Simulation summary

According to r2SCAN, Sr2CdPtO6 (space group P21/c) has an E_hull of 56 meV per atom, a cohesive energy of 4.46 eV per atom, a density of states at the Fermi level of 0.47 per eV per atom, a band-structure Sommerfeld coefficient γ_band of 11.1 mJ/(mol K²), a ρ_calc of 7.05 g cm⁻³ and a formation enthalpy with spin-orbit coupling of -1.747 eV per atom. According to r2SCAN, intermetallic Ba3Au2In4 (space group C2/m) has an E_hull of 36 meV per atom, a cohesive energy of 3.18 eV per atom, a density of states at the Fermi level of 0.64 per eV per atom, a band-structure Sommerfeld coefficient γ_band of 13.50 mJ/(mol K²), a ρ_calc of 7.50 g cm⁻³ and a formation enthalpy with spin-orbit coupling of -0.675 eV per atom. According to r2SCAN, the palladium gallium antimonide Pd6GaSb2 (space group P-62m) has an E_hull of 0.0 meV per atom, a cohesive energy of 4.15 eV per atom, a density of states at the Fermi level of 0.17 per eV per atom, a band-structure Sommerfeld coefficient γ_band of 3.60 mJ/(mol K²), a ρ_calc of 10.65 g cm⁻³ and a formation enthalpy with spin-orbit coupling of -0.528 eV per atom. At the r2SCAN level, intermetallic Fe2CuGa (space group I4/mmm) shows an E_hull of 50 meV per atom, a cohesive energy of 4.09 eV per atom, a density of states at the Fermi level of 0.35 per eV per atom, a band-structure Sommerfeld coefficient γ_band of 3.28 mJ/(mol K²) and a ρ_calc of 8.34 g cm⁻³. At the r2SCAN level, intermetallic Mn2Au5 (space group C2/m) shows an E_hull of 7 meV per atom, a cohesive energy of 3.62 eV per atom, a density of states at the Fermi level of 0.25 per eV per atom, a band-structure Sommerfeld coefficient γ_band of 4.13 mJ/(mol K²), a ρ_calc of 15.42 g cm⁻³ and a formation enthalpy with spin-orbit coupling of -0.270 eV per atom. According to r2SCAN+rVV10, the silver telluride Ag3Te2 (space group P4mm) has an E_hull of 40 meV per atom, a cohesive energy of 2.94 eV per atom, a density of states at the Fermi level of 0.43 per eV per atom, a band-structure Sommerfeld coefficient γ_band of 5.10 mJ/(mol K²), a ρ_calc of 7.88 g cm⁻³ and a formation enthalpy with spin-orbit coupling of -0.035 eV per atom. At the r2SCAN level, the zirconium rhodium antimonide Zr2Rh5Sb (space group Pbam) shows an E_hull of 0.0 meV per atom, a cohesive energy of 6.03 eV per atom, a density of states at the Fermi level of 0.05 per eV per atom, a band-structure Sommerfeld coefficient γ_band of 0.88 mJ/(mol K²), a ρ_calc of 10.61 g cm⁻³ and a formation enthalpy with spin-orbit coupling of -0.884 eV per atom. According to r2SCAN, the calcium rhodium antimonide Ca2Rh3Sb (space group R-3m) has an E_hull of 0.0 meV per atom, a cohesive energy of 4.53 eV per atom, a density of states at the Fermi level of 0.52 per eV per atom, a band-structure Sommerfeld coefficient γ_band of 7.32 mJ/(mol K²), a ρ_calc of 7.43 g cm⁻³ and a formation enthalpy with spin-orbit coupling of -0.686 eV per atom. At the r2SCAN level, Ti3RuO8 (space group Immm) shows an E_hull of 46 meV per atom, a cohesive energy of 6.34 eV per atom, a density of states at the Fermi level of 0.05 per eV per atom, a band-structure Sommerfeld coefficient γ_band of 1.3 mJ/(mol K²) and a ρ_calc of 4.91 g cm⁻³. According to r2SCAN, intermetallic Au4Zn8Ga (space group Pmm2) has an E_hull of 105 meV per atom, a cohesive energy of 2.27 eV per atom, a density of states at the Fermi level of 0.26 per eV per atom, a band-structure Sommerfeld coefficient γ_band of 8.1 mJ/(mol K²), a ρ_calc of 10.59 g cm⁻³ and a formation enthalpy with spin-orbit coupling of -0.100 eV per atom. At the r2SCAN level, BaSn3 (space group R-3m) shows an E_hull of 68 meV per atom, a cohesive energy of 3.41 eV per atom, a density of states at the Fermi level of 0.50 per eV per atom, a band-structure Sommerfeld coefficient γ_band of 4.68 mJ/(mol K²), a ρ_calc of 6.35 g cm⁻³ and a formation enthalpy with spin-orbit coupling of -0.455 eV per atom. Experimentally, BaSn3 (P63/mmc) has a formation enthalpy of -46.5 kcal/mol (298 K). At the r2SCAN level, La2AgGa3 (space group P3m1) shows an E_hull of 56 meV per atom, a cohesive energy of 3.84 eV per atom, a density of states at the Fermi level of 0.18 per eV per atom, a band-structure Sommerfeld coefficient γ_band of 2.64 mJ/(mol K²) and a ρ_calc of 6.85 g cm⁻³. According to r2SCAN, intermetallic Ca3Cu3Ag (space group C2/m) has an E_hull of 39 meV per atom, a cohesive energy of 3.10 eV per atom, a density of states at the Fermi level of 0.48 per eV per atom, a band-structure Sommerfeld coefficient γ_band of 7.84 mJ/(mol K²) and a ρ_calc of 4.43 g cm⁻³. At the r2SCAN level, intermetallic Mg9In2Ga (space group P4/mmm) shows an E_hull of 17 meV per atom, a cohesive energy of 2.02 eV per atom, a density of states at the Fermi level of 0.40 per eV per atom, a band-structure Sommerfeld coefficient γ_band of 11.3 mJ/(mol K²) and a ρ_calc of 3.34 g cm⁻³. According to r2SCAN, the magnesium hafnium zirconium nitride MgHf2ZrN (space group P4/mmm) has an E_hull of 100 meV per atom, a cohesive energy of 5.72 eV per atom, a density of states at the Fermi level of 0.57 per eV per atom, a band-structure Sommerfeld coefficient γ_band of 6.75 mJ/(mol K²), a ρ_calc of 9.01 g cm⁻³ and a formation enthalpy with spin-orbit coupling of -0.741 eV per atom. According to r2SCAN, the rhodium zinc germanide Rh4ZnGe2 (space group P4/mmm) has an E_hull of 11 meV per atom, a cohesive energy of 4.95 eV per atom, a density of states at the Fermi level of 0.32 per eV per atom, a band-structure Sommerfeld coefficient γ_band of 5.32 mJ/(mol K²) and a ρ_calc of 10.32 g cm⁻³. At the r2SCAN level, Sr8CaMg2 (space group C2/m) shows an E_hull of 57 meV per atom, a cohesive energy of 1.78 eV per atom, a density of states at the Fermi level of 0.96 per eV per atom, a band-structure Sommerfeld coefficient γ_band of 24.8 mJ/(mol K²) and a ρ_calc of 2.48 g cm⁻³. At the r2SCAN level, the tantalum nickel germanide Ta2NiGe (space group P21/m) shows an E_hull of 64 meV per atom, a cohesive energy of 6.46 eV per atom, a density of states at the Fermi level of 0.69 per eV per atom, a band-structure Sommerfeld coefficient γ_band of 6.52 mJ/(mol K²), a ρ_calc of 13.41 g cm⁻³ and a formation enthalpy with spin-orbit coupling of -0.348 eV per atom. According to r2SCAN, the lanthanum aluminum germanide LaAl2Ge2 (space group I4/mmm) has an E_hull of 99 meV per atom, a cohesive energy of 4.22 eV per atom, a density of states at the Fermi level of 0.38 per eV per atom, a band-structure Sommerfeld coefficient γ_band of 4.45 mJ/(mol K²) and a ρ_calc of 5.45 g cm⁻³. Measurements on LaAl2Ge2 (P-3m1) find a Sommerfeld coefficient of 5 mJ/(mol K²) (below about 8 K, from the heat capacity). At the r2SCAN level, intermetallic Mg14NiSn (space group Amm2) shows an E_hull of 83 meV per atom, a cohesive energy of 1.98 eV per atom, a density of states at the Fermi level of 0.35 per eV per atom, a band-structure Sommerfeld coefficient γ_band of 13.4 mJ/(mol K²), a ρ_calc of 2.53 g cm⁻³ and a formation enthalpy with spin-orbit coupling of 0.011 eV per atom. At the r2SCAN level, Sc2Sn5 (space group Pmmn) shows an E_hull of 14 meV per atom, a cohesive energy of 3.87 eV per atom, a density of states at the Fermi level of 0.39 per eV per atom, a band-structure Sommerfeld coefficient γ_band of 6.44 mJ/(mol K²), a ρ_calc of 6.71 g cm⁻³ and a formation enthalpy with spin-orbit coupling of -0.391 eV per atom. According to r2SCAN, intermetallic TiCoIr6 (space group P4/mmm) has an E_hull of 53 meV per atom, a cohesive energy of 6.87 eV per atom, a density of states at the Fermi level of 0.76 per eV per atom, a band-structure Sommerfeld coefficient γ_band of 14.40 mJ/(mol K²), a ρ_calc of 18.75 g cm⁻³ and a formation enthalpy with spin-orbit coupling of -0.353 eV per atom. At the r2SCAN+rVV10 level, Cs2BaTa6O3Br15 (space group P-31c) shows an E_hull of 2 meV per atom, a cohesive energy of 4.81 eV per atom, a density of states at the Fermi level of 0.40 per eV per atom, a band-structure Sommerfeld coefficient γ_band of 25.1 mJ/(mol K²), a ρ_calc of 6.20 g cm⁻³ and a formation enthalpy with spin-orbit coupling of -1.677 eV per atom. According to r2SCAN, the barium zinc aluminum germanide BaZn2AlGe (space group I4mm) has an E_hull of 42 meV per atom, a cohesive energy of 2.86 eV per atom, a density of states at the Fermi level of 0.32 per eV per atom, a band-structure Sommerfeld coefficient γ_band of 3.80 mJ/(mol K²) and a ρ_calc of 5.55 g cm⁻³.